DFT results

1. fluorite CeO2: DFT-PBEsol calculated minimum direct band gap 2.075 eV [expt.: smallest direct gap 3.27 eV (cubic fluorite, powder, UV-vis absorption)]
2. ordered Mg0.6Hg0.1Zn0.3 (P6_3mc): DFT (r2SCAN) net magnetic moment μ 0.0 μB per atom
3. Ba2BiAmO6 (C2/m): DFT (r2SCAN) Ba 5p orbital occupancy per atom 5.9, barium 5p band centre (filled states only, valence band top at zero) -11.83 eV, Bi 6s orbital occupancy per atom 1.7, bismuth 6s band centre (filled states only, valence band top at zero) -8.51 eV, Bi 6p orbital occupancy per atom 1.3, bismuth 6p band centre (filled states only, valence band top at zero) -4.39 eV
4. Ge8Si7C (R3m): DFT (r2SCAN) lowest q = 0 optical phonon frequency ν_opt (minus sign if imaginary) 43.54 1/cm
5. Ac2FeRhO6 (P21/c): r²SCAN+U shifted to the HSE06 gap energy at which direct absorption first reaches 1 per micrometre 2.97 eV, calculated E_onset − Eg 0.17 eV, energy at which direct absorption first reaches 10 per micrometre 3.12 eV, coefficient of direct absorption for 589 nm light 0.00 per μm, η_max of an ideal 0.5 μm thick solar cell (direct transitions only) 4.8 %
6. corkite (PbFe3(PO4)(SO4)(OH)6): r²SCAN+U ΔE_hull 0.0 meV per atom, density ρ 4.28 g/cc, spin-orbit-corrected formation energy per atom -1.610 eV/atom [expt.: density 4.295 g/cm³ (corkite)]
7. PdNiSn4 (P4/mmm), +2.25% strain along the [001] axis, no transverse cell relaxation: SevenNet-l3i5 (machine-learned potential) total energy per atom referenced to zero strain 3.418 meV per atom, uniaxial tensile stress (negative in compression) 2.135 GPa
8. Sr2In2Sn3 (C2/m): DFT (r2SCAN) atomic volume 30 A^3/atom
9. GdY3Al4O12 (Pm), in the GdY3Sc4O12 lattice: DFT-PBEsol mh* (harmonic average over directions) 1.097 mₑ, highest spin magnetic moment among all atomic sites 6.890 Bohr magnetons
10. Fe2O(CO3)2 (P321): r²SCAN+U heat of formation -1.5 eV/atom
11. TiBe (Pm-3m): r²SCAN + SOC (remark: The undoped crystal's own electrons and holes change the coefficient by 10 μV/K or more up to 10²¹ per cm³ at 300 K, up to 10²¹ at 600 K and up to 10²¹ at 900 K, and the second set's often at heavier doping and lower temperature too. Those values hang on the overlap, and on giving electrons and holes the same relaxation time. HSE06 gives these bands no gap) S_undoped(300 K) 24 uV/K, S_undoped(600 K) 29 uV/K, S_undoped(900 K) 19 uV/K
12. C6H6BrCuNO4 (P21/c): r²SCAN+rVV10 average Bader charge of N -0.72 e, average Bader charge of H 0.29 e, average Bader charge of Cu 1.19 e, average Bader charge of C 0.45 e, average Bader charge of O -1.08 e, average Bader charge of Br -0.59 e